{"formula": "AgCuGa", "sg": "P3m1, No. 156", "xc": "DFT-PBEsol", "remark": "without LO-TO splitting", "highest-frequency Γ mode without LO–TO splitting [1/cm]": 209}
{"formula": "elemental bismuth-I", "case": "under an applied pressure of 1 GPa", "xc": "DFT-PBEsol", "remark": "without LO-TO splitting", "highest-frequency Γ mode without LO–TO splitting [1/cm]": 97, "experiment": "Bi (rhombohedral, R-3m) at ambient pressure: highest zone-centre phonon 100 cm⁻¹ (inelastic neutron scattering)"}
{"formula": "ordered Ta0.75Nb0.25C", "sg": "I4/mmm, No. 139", "xc": "PET-OMAD-S (machine-learned potential)", "remark": "without LO-TO splitting", "highest-frequency Γ mode without LO–TO splitting [1/cm]": 629}
{"formula": "NbTi3N4", "sg": "Cmmm", "xc": "DFT-r2SCAN", "remark": "without LO-TO splitting", "highest-frequency Γ mode without LO–TO splitting [1/cm]": 599}
{"formula": "Co3InSnS2", "sg": "R-3m, No. 166", "xc": "r²SCAN+rVV10", "remark": "without LO-TO splitting", "highest-frequency Γ mode without LO–TO splitting [1/cm]": 430}
{"formula": "HfSiC2", "sg": "P3m1, No. 156", "case": "under an applied pressure of 6 GPa", "xc": "DFT-PBEsol", "remark": "without LO-TO splitting", "highest-frequency Γ mode without LO–TO splitting [1/cm]": 810}
{"formula": "WPtSi", "sg": "F-43m, No. 216", "xc": "DFT-r2SCAN", "remark": "without LO-TO splitting", "highest-frequency Γ mode without LO–TO splitting [1/cm]": 251}
{"formula": "La3AsO4(AsO4)(N3)", "sg": "P1, No. 1", "xc": "r²SCAN+rVV10", "remark": "without LO-TO splitting", "highest-frequency Γ mode without LO–TO splitting [1/cm]": 2155}
{"formula": "LuSbO4", "sg": "P2/c, No. 13", "xc": "DFT-r2SCAN", "remark": "without LO-TO splitting", "highest-frequency Γ mode without LO–TO splitting [1/cm]": 753}
{"formula": "TiTaAl2", "sg": "Pmmm, No. 47", "xc": "PET-OMat-S (machine-learned potential)", "remark": "without LO-TO splitting", "highest-frequency Γ mode without LO–TO splitting [1/cm]": 310}
{"formula": "hexagonal tantalum diboride", "case": "biaxially strained by -3% in the (11-20) plane", "xc": "PET-MAD-S 1.6 (machine-learned potential)", "remark": "without LO-TO splitting", "highest-frequency Γ mode without LO–TO splitting [1/cm]": 924}
{"formula": "ceria (CeO2)", "sg": "Fm-3m", "case": "-2% biaxial strain in the (001) plane", "xc": "SevenNet-0 (machine-learned potential)", "remark": "without LO-TO splitting", "highest-frequency Γ mode without LO–TO splitting [1/cm]": 440, "experiment": "unstrained CeO2 (fluorite, Fm-3m): highest zone-centre phonon 465 cm⁻¹"}
{"formula": "AlB2-type VB2", "sg": "P6/mmm", "case": "+1.5% uniaxial strain along [11-20], other dimensions held", "xc": "DFT-r2SCAN", "remark": "without LO-TO splitting", "highest-frequency Γ mode without LO–TO splitting [1/cm]": 920}
{"formula": "Heusler TiCu2In", "sg": "Fm-3m, No. 225", "xc": "DFT-PBEsol", "remark": "without LO-TO splitting", "highest-frequency Γ mode without LO–TO splitting [1/cm]": 218}
{"formula": "VFeSb", "sg": "F-43m, No. 216", "case": "under an applied pressure of 6 GPa", "xc": "DFT-PBEsol", "remark": "without LO-TO splitting", "highest-frequency Γ mode without LO–TO splitting [1/cm]": 300}
{"formula": "Ti2O3(CNO)2", "sg": "P-1, No. 2", "xc": "r²SCAN+rVV10", "remark": "without LO-TO splitting", "highest-frequency Γ mode without LO–TO splitting [1/cm]": 2257}
{"formula": "alpha-RuP4", "sg": "P21/c", "xc": "DFT-r2SCAN", "remark": "without LO-TO splitting", "highest-frequency Γ mode without LO–TO splitting [1/cm]": 523}
{"formula": "Ta3HfC4", "sg": "P4/mmm", "xc": "DFT-PBEsol", "remark": "without LO-TO splitting", "highest-frequency Γ mode without LO–TO splitting [1/cm]": 645}
{"formula": "VMoN2", "sg": "Imm2, No. 44", "xc": "DFT-PBEsol", "remark": "without LO-TO splitting", "highest-frequency Γ mode without LO–TO splitting [1/cm]": 642}
{"formula": "zinc-blende ZnS", "sg": "F-43m", "case": "at 2.5 GPa", "xc": "DFT-PBEsol", "remark": "without LO-TO splitting", "highest-frequency Γ mode without LO–TO splitting [1/cm]": 294, "experiment": "ZnS (F-43m) at ambient pressure: highest zone-centre phonon 277 cm⁻¹ (Raman scattering at room temperature)"}
{"formula": "neodymium orthotantalate (NdTaO4)", "sg": "P2_1/c, No. 14", "xc": "DFT-PBEsol", "remark": "without LO-TO splitting", "highest-frequency Γ mode without LO–TO splitting [1/cm]": 847}
{"formula": "LiAlGeO4", "sg": "R3", "xc": "r²SCAN+rVV10", "remark": "without LO-TO splitting", "highest-frequency Γ mode without LO–TO splitting [1/cm]": 936}
{"formula": "TiNbC", "sg": "R3m, No. 160", "xc": "DFT-PBEsol", "remark": "without LO-TO splitting", "highest-frequency Γ mode without LO–TO splitting [1/cm]": 670}
{"formula": "Ta2Mo3", "sg": "R-3m, No. 166", "xc": "DFT-r2SCAN", "remark": "without LO-TO splitting", "highest-frequency Γ mode without LO–TO splitting [1/cm]": 244}
{"formula": "B1 titanium(IV) carbide", "case": "biaxially strained by -0.8% in the (110) plane", "xc": "DFT-r2SCAN", "remark": "without LO-TO splitting", "highest-frequency Γ mode without LO–TO splitting [1/cm]": 531}
{"formula": "AlB2-type MgB2", "sg": "P6/mmm", "case": "at 20 GPa", "xc": "DFT-r2SCAN", "remark": "doubtful; without LO-TO splitting", "highest-frequency Γ mode without LO–TO splitting [1/cm]": 761}
{"formula": "Ge3TeS2", "sg": "Pnma", "xc": "DFT-r2SCAN", "remark": "without LO-TO splitting", "highest-frequency Γ mode without LO–TO splitting [1/cm]": 318}
{"formula": "NaI", "sg": "Fm-3m", "xc": "DFT (LDA)", "remark": "without LO-TO splitting", "highest-frequency Γ mode without LO–TO splitting [1/cm]": 132, "experiment": "NaI (Fm-3m): highest zone-centre phonon 115 cm⁻¹ (film, far-infrared transmission)"}
{"formula": "SrZnPF", "sg": "P4/nmm, No. 129", "xc": "DFT-PBEsol", "remark": "without LO-TO splitting", "highest-frequency Γ mode without LO–TO splitting [1/cm]": 333}
{"formula": "yttrium hypocarbide (Y2C)", "sg": "R-3m, No. 166", "case": "under uniaxial strain of -3% in the [0001] direction", "xc": "DFT-r2SCAN", "remark": "without LO-TO splitting", "highest-frequency Γ mode without LO–TO splitting [1/cm]": 400}
{"formula": "WSSe", "case": "sheet, under an in-plane biaxial strain of +0.75%", "xc": "Stillinger-Weber (force field)", "remark": "without LO-TO splitting", "highest-frequency Γ mode without LO–TO splitting [1/cm]": 483}
{"formula": "NiCu2Pt", "sg": "F-43m, No. 216", "xc": "DFT-PBEsol", "remark": "without LO-TO splitting", "highest-frequency Γ mode without LO–TO splitting [1/cm]": 225}